DFT results

According to DFT (r2SCAN), Mn3ZnC2 [P63/mmc] (spins ferromagnetic) (remark: doubtful) has a formation energy of -0.08 eV per atom.

According to DFT (PBEsol), La₄Lu₂O₉ [P3m1] has a mass density of 7.835 g/cm3, an average nearest-neighbour interatomic distance of 2.311 Å, a unit-cell parameter a of 3.802 Å, a c-axis length of 17.77 Å and a mean bond length between the Lu site and its 4 nearest neighbours of 2.207 Å.

According to DFT (PBEsol), CrFe₂Al [P4/mmm] has a DOS within ~0.4 eV of E_F of 1.180 states/eV per atom and a maximum local spin moment of 0.000 μ_B.

At the hybrid DFT (HSE06) level, Cu3Sn [P63/mmc] (+1.5% biaxial strain in the (11-20) plane) shows a volume of 14.7 Å3/atom. As measured, unstrained Cu3Sn (Cmcm) has a volume of 14.29 Å³/atom (293 K, diffraction).

According to r2SCAN + SOC, hole carriers in Cu₃AsSeS₃ [Cm] (remark: The undoped crystal's own electrons and holes change the coefficient by 10 μV/K or more up to 10²⁰ per cm³ at 300 K, up to 10²¹ at 600 K and up to 10²¹ at 900 K, and the second set's often at heavier doping and lower temperature too. Those values hang on the overlap, and on giving electrons and holes the same relaxation time. r2SCAN can close a real gap. HSE06 gives these bands a gap of 0.39 eV) has a maximum power factor per unit relaxation time (PF/τ) at 300 K of 13 ×10¹⁰ W/(m K² s), a maximum power factor per unit relaxation time (PF/τ) at 600 K of 39 ×10¹⁰ W/(m K² s) and a maximum power factor per unit relaxation time (PF/τ) at 900 K of 54 ×10¹⁰ W/(m K² s).

At the DFT (r2SCAN) level, Sr₂FeTiO₆ [Fm-3m] shows a Néel transition temperature of 373 K, a mean-field critical temperature of 502 K, an asymptotic Curie temperature of 320 K, a width of the magnon spectrum of 126 meV and a highest magnon speed of 19 km s⁻¹.

At the r2SCAN+rVV10 with HSE06 band edges level, a substitutional O impurity at the As site (O_As) in BaSr₂As₂ [P-3m1] (optimal growth conditions for forming the defect) shows a midgap formation energy of 1.32 eV.

According to r2SCAN+rVV10, RbAuS [Cmcm] (at 300 K) has an upper cut-off frequency enclosing 50% of the integrated spectral thermal conductivity κ(ω) of 30 cm^-1 and an upper cut-off frequency enclosing 90% of the integrated spectral thermal conductivity κ(ω) of 72 cm^-1.

At the hybrid DFT (HSE06) level, HfSnO4 [Cmmm] shows a calculated bandgap energy of 4.12 eV.

At the DFT (r2SCAN) level, GdRh3B [Pm-3m] shows a bare Drude plasma energy of 3.60 eV, a lowest plasmon energy of 13.31 eV, a solar absorptance α_s (opaque) of 49 %, a visible transmittance T_vis at a film thickness of 10 nm of 16 % and an average interband contribution to Im(ε) in the 800–2500 nm range of 15.

At the hybrid DFT (HSE06) level, Al₃BP₃Sb [P3m1] (under an applied pressure of 4 GPa) (remark: without LO-TO splitting) shows a highest Γ-point phonon frequency of 609 cm^-1.

At the DFT (r2SCAN) level, a (0 0 1)-oriented surface of TiAu [P4/mmm] (outermost layer Au, subsurface Ti and, on the other side, outermost layer Ti, subsurface Au) shows a mean surface excess energy per unit area of 1.83 J/m2 and an isotropic part of the mean tensile surface stress of 0.2 N/m.

At the r2SCAN+rVV10 level, Zr4TeSe7 [P3m1] shows a formation energy of -1.50 eV per atom.

According to DFT (r2SCAN), rhombohedral potassium iodate has a zz component of the K electric-field-gradient tensor in its principal axis system of 0.25 ×10²¹ V/m², an EFG asymmetry parameter η at the K site of 0.00, a K NQCC (absolute value) of 0.358 MHz, a highest NQR transition frequency for K of 0.179 MHz, a zz component of the I electric-field-gradient tensor in its principal axis system of -52.7 ×10²¹ V/m² and an EFG asymmetry parameter η at the I site of 0.00.

According to r2SCAN+rVV10, RbSrI₂Cl [P4/mmm] has a formation energy of -2.05 eV per atom.

At the DFT (r2SCAN) level, CsCrN₂ [Fd-3m] shows a spin polarization of the current (negative for minority spin) of 98 %, a lowest plasma frequency ω_p along any direction of 3.02 eV, an intraband plasma frequency maximised over crystal directions of 3.02 eV, a ρ_0λ of 28.1 10⁻¹⁶ Ω m², a minimum ρλ over the transport axes of 28.1 10⁻¹⁶ Ω m² and a (ρλ)_max (worst axis) of 28.1 10⁻¹⁶ Ω m².

At the DFT (LDA) level, LiFeF₆ [R-3] shows a lowest zone-center optical phonon frequency (negative if imaginary) of 136.1 cm^-1.

According to r2SCAN+U and HSE06, CaCrP2O7 [P-1] has a highest polar LO phonon frequency of 1244 cm^-1.

According to DFT (r2SCAN), Ga₄Al₂N₃P₃ [C222] has a formation energy of -0.51 eV per atom.

According to r2SCAN+U, K₄MnMo₄O₁₅ [P-3] (at T = 300 K) has an a-axis phonon thermal conductivity κ_ph of 1.0 W/(m·K), a lattice thermal conductivity along the b axis of 1.0 W/(m·K) and a LTC along the c-axis of 0.75 W/(m·K).

According to DFT (r2SCAN), a (0001)-oriented surface of TiPtGa [P6₃/mmc] (outermost layer PtGa, subsurface Ti) has a WF of 4.83 eV.

At the r2SCAN+rVV10 level, C₁₂H₁₀Li₂N₄O₁₀ [P2₁/m] shows an E_above_hull of 178 meV/atom, an atomisation energy per atom of 5.10 eV per atom and a mass density of 1.87 g/cm3.

At the r2SCAN+rVV10 level, BaThI6 [Cc] shows a Bader volume averaged over Ba sites of 30.1 Å³, a Bader volume averaged over Th sites of 23.0 Å³ and a Bader volume averaged over I sites of 53.0 Å³.

At the r2SCAN+rVV10 with HSE06 band edges level, Mg₄Ta₂O₉(0001) on top of AlSb(111)A, lattice match 2 shows a valence band step from the substrate to the film of -4.16 eV and a conduction band step from the substrate to the film of 0.173 eV.